At the r2SCAN meta-GGA level, NaLi₃Np₂S₆ in C2/m shows a calculated smallest direct band-gap energy Eg,dir of 1.00 eV and a calculated Eg^SOC of 0.88 eV.
At the GW (G0W0@r2SCAN) level, BaGeSi₃O₉ in P6̄c2 shows a calculated smallest direct band-gap energy Eg,dir of 7.59 eV, a Z(VBM) of 0.80, a quasiparticle weight at the conduction band minimum of 0.87, a calculated Eg^SOC of 7.36 eV and a calculated smallest direct gap including spin–orbit coupling (SOC) of 7.59 eV.
At the HSE06 hybrid DFT level, Rb₃CaF₆ in P1̄ shows a calculated smallest direct band-gap energy Eg,dir of 2.57 eV.
At the HSE06 hybrid DFT level, O3-NaScO₂ shows a calculated smallest direct band-gap energy Eg,dir of 6.58 eV, a D_calc of 3.55 g/cc and a decomposition energy (negative if stable) of -186 meV/atom.
According to HSE06+D3, CoPS3 in C2/m (remark: D3 may have made this false) has a calculated smallest direct band-gap energy Eg,dir of 2.80 eV.
According to HSE06 hybrid DFT, Cd₃MnS₄ in P4̄3m has a calculated smallest direct band-gap energy Eg,dir of 2.34 eV.
According to r2SCAN meta-GGA, LiAcUO5 in C2/c has a calculated smallest direct band-gap energy Eg,dir of 2.14 eV and a calculated Eg^SOC of 1.90 eV.
At the r2SCAN+rVV10 level, CsZrSe₂F in P2₁/m shows a calculated smallest direct band-gap energy Eg,dir of 1.65 eV.
At the HSE06 hybrid DFT level, C₁₀H₁₆N₂O₈ in P1̄ shows a calculated smallest direct band-gap energy Eg,dir of 4.43 eV and a calculated Eg^SOC of 4.43 eV.
At the HSE06 hybrid DFT level, MgOsF₆ in R3̄ shows a calculated smallest direct band-gap energy Eg,dir of 2.28 eV.
At the r2SCAN meta-GGA level, CdBe₄Te₅ in I4̄m2 shows a calculated smallest direct band-gap energy Eg,dir of 2.17 eV.
At the HSE06 hybrid DFT level, Cs₂LiWF₆ in Pmmn shows a calculated smallest direct band-gap energy Eg,dir of 3.72 eV.
According to HSE06 hybrid DFT, orthorhombic lithium thiogallate has a calculated smallest direct band-gap energy Eg,dir of 4.24 eV. When LiGaS2 (Pna21) is measured, the optical gap is 4.02 eV (at 80 K, from a Tauc plot of absorption, on a single crystal).
At the HSE06 hybrid DFT level, K₃USe₄ in P2/c shows a calculated smallest direct band-gap energy Eg,dir of 2.19 eV.
According to HSE06 hybrid DFT, KYMgCl₆ in P3̄1c has a calculated smallest direct band-gap energy Eg,dir of 6.70 eV and a calculated Eg^SOC of 6.65 eV.
According to HSE06 hybrid DFT, C₂H₁₂FN₆O₃P in Cm has a calculated smallest direct band-gap energy Eg,dir of 6.55 eV and a calculated Eg^SOC of 6.50 eV.